Sn5C4O (Immm), +3% biaxial strain in the (001) plane by r2SCAN+SOC → V/N 14.5 Å3/atom
Cd$_{2}$ZnBe$_{2}$SSe$_{4}$ (No. 8) by PET-OMat-S (machine-learned potential) → V/N 22.4 Å3/atom
Al$_{2}$Cu$_{2}$NiIrW$_{2}$ (No. 115) by r2SCAN → V/N 13.5 Å3/atom
MgScGe2 (P4/mmm) by LDA → V/N 17.4 Å3/atom
PbSnO3 (R-3) by LDA → V/N 15.8 Å3/atom [measured: PbSnO3 (Fd-3m): volume = 15.39 Å³/atom (diffraction)]
wolframite-type InVO4 (P2/c) by r2SCANh → V/N 10.9 Å3/atom [measured: InVO4 (Cmcm): volume = 13.53 Å³/atom (diffraction)]
Ca$_{2}$SrSSe$_{2}$ (No. 71), -1.2% isotropic strain within the (001) plane by r2SCAN → V/N 26.2 Å3/atom
PtCu$_{4}$Ti$_{5}$ (No. 123) by PBEsol → V/N 14.3 Å3/atom
InAg$_{4}$Ba$_{2}$Si$_{3}$ (No. 115) by r2SCAN → V/N 23.0 Å3/atom
alpha-lithium oxide, +2.4% isotropic strain within the (110) plane by rigid-ion Morse (force field) → V/N 8.5 Å3/atom [measured: unstrained Li2O (Fm-3m): volume = 8.22 Å³/atom (diffraction)]
Y$_{2}$Ba$_{3}$H$_{2}$O$_{5}$ (No. 44) by r2SCAN → V/N 18.5 Å3/atom
MoTiNb$_{2}$ (No. 123), uniaxial [001] strain of +0.5% by PBEsol → V/N 16.6 Å3/atom
AlYAs$_{2}$ (No. 156) by r2SCAN+rVV10 → V/N 23.6 Å3/atom
FeCoF$_{4}$ (No. 14) by r2SCAN+U → V/N 11.9 Å3/atom
AgPt$_{2}$Mn (No. 123) by r2SCAN → V/N 15.4 Å3/atom
zinc-blende ZnS (No. 216), +1% isotropic strain within the (111) plane by PBEsol → V/N 19.4 Å3/atom [measured: unstrained ZnS (F-43m): volume = 19.84 Å³/atom (diffraction)]
Sn$_{4}$NaS$_{8}$ (No. 216) by r2SCAN+rVV10 → V/N 23.7 Å3/atom
aluminum oxyhydroxide (No. 160) by r2SCAN → V/N 7.9 Å3/atom [measured: AlO(OH) (Pnma): volume = 7.38 Å³/atom (diffraction)]
CaSn2Se3 (Immm) by PBEsol → V/N 26.3 Å3/atom
Al$_{4}$Ti$_{8}$C$_{3}$O (No. 194) by r2SCAN → V/N 13.6 Å3/atom
Ti$_{4}$Sr$_{4}$O$_{11}$ (No. 38) by r2SCAN → V/N 12.6 Å3/atom
PbCd$_{3}$Te$_{4}$ (No. 221) by r2SCAN (remark: doubtful) → V/N 29.8 Å3/atom
MgLiKCl$_{4}$ (No. 11) by r2SCAN+rVV10 → V/N 24.6 Å3/atom
Zn6S4SeTe (P3m1) by r2SCAN+D4 → V/N 21.2 Å3/atom